{"formula": "C8H24Cl4N2Pb (Cmc21, Z = 4, 293 K, diffraction)", "source": "experimental", "unit cell volume": "1751 Å³, or 11.22 Å³ per atom"}